We ran DFT-PBEsol on ScRh2Pb (space group Fm-3m, #225) and found that its volume is 16.8 Å^3/atom. We ran PET-OMAD-S (machine-learned potential) on MgAg2In (space group Fm-3m, #225) and found that its volume is 18.3 Å^3/atom. When L10 TiGa is calculated with MACE-MPA-0 (machine-learned potential), the volume is 15.7 Å^3/atom. We ran r2SCAN+rVV10 on HgAuTeI (space group Pbcm, #57) and found that its volume is 33.3 Å^3/atom. When LiAg (space group R-3m, #166) is calculated with DFT (LDA), the volume is 14.3 Å^3/atom. In experiments on LiAg (Pm-3m), the volume is 15.90 Å³/atom (diffraction). We ran PET-OMAD-S (machine-learned potential) on In2GaN3 (space group I-4m2) and found that its volume is 14.0 Å^3/atom. When inverse spinel NiMn2O4 (space group Imma, #74) is calculated with DFT-r2SCAN, the volume is 10.4 Å^3/atom. Experimentally, NiMn2O4 (Fd-3m) has a volume of 10.77 Å³/atom (diffraction). We ran DFT-PBE on Li4YAl8 (space group I4/mmm, #139) and found that its volume is 17.9 Å^3/atom. When FeRuF6 (space group R-3, #148) is calculated with r2SCAN+rVV10, the volume is 12.0 Å^3/atom. When GaN (-1% uniaxial strain along [0001]) is calculated with DFT-PBEsol, the volume is 11.3 Å^3/atom. When unstrained GaN (P63mc) is measured, the volume is 11.52 Å³/atom (diffraction). When LaZn3As3 (space group P63/mmc) is calculated with DFT-PBE, the volume is 23.0 Å^3/atom. Measurements on LaZn3As3 (Pnma) find a volume of 21.41 Å³/atom (296 K, diffraction). We ran DFT-r2SCAN on LiBeSb (space group F-43m, #216) and found that its volume is 17.0 Å^3/atom. Experiment gives LiBeSb (P63mc) a volume of 16.78 Å³/atom (diffraction). We ran DFT-r2SCAN on LaPdGe3 (space group I4mm, #107) and found that its volume is 20.3 Å^3/atom. When Fe4Ta2O9 (space group C2, #5) is calculated with r2SCAN+U, the volume is 11.3 Å^3/atom. We ran DFT-r2SCAN on Nb3N4 (space group I-43d, #220) and found that its volume is 9.9 Å^3/atom. We ran DFT-PBEsol on HgZnSe2 (space group P3m1, #156) and found that its volume is 25.6 Å^3/atom. We ran DFT-PBE on TiWAlC (space group P63mc, #186) and found that its volume is 13.4 Å^3/atom. We ran DFT-PBEsol on Bi2CoFeO6 (space group P4mm, #99) and found that its volume is 12.7 Å^3/atom. When TlCuSnS3 (space group Cmcm, #63) is calculated with DFT-r2SCAN, the volume is 22.1 Å^3/atom. When Cr2S2ICl (space group Pmm2, #25) is calculated with r2SCAN+rVV10, the volume is 22.8 Å^3/atom. When MnMoN2 (space group R3m, #160) is calculated with DFT-r2SCAN, the volume is 10.0 Å^3/atom. We ran DFT-HSE06 on LiVCl3 (space group P6322) and found that its volume is 20.5 Å^3/atom. We ran vdW-DF3-opt2 on LiMoN2H3 (space group P-6m2) and found that its volume is 9.1 Å^3/atom. We ran PET-MAD-S 1.6 (machine-learned potential) on hexagonal K3Sb and found that its volume is 43.2 Å^3/atom. Experiment gives it a volume of 42.02 Å³/atom (diffraction).